First-principles data

| Compound | Space group | Theory | Result | measured |
|---|---|---|---|---|
| lead(II) selenite | #14 | r²SCAN shifted to the HSE06 gap + spin-orbit coupling | n at 589 nm along the indicatrix axis 37° from the crystallographic c axis 2.15; b-axis refractive index at 589 nm 2.16; index of refraction at 589 nm along a principal axis tilted 50° from a 2.22 | PbSeO3 (P21/m): refractive index = 2.14 (mineral optics) |
| Cs3PbZn2F9 | #164 | r²SCAN shifted to the HSE06 gap | ordinary index n_o at 589 nm (E ⊥ c) 1.66; RI at 589 nm (along c) 1.67 | - |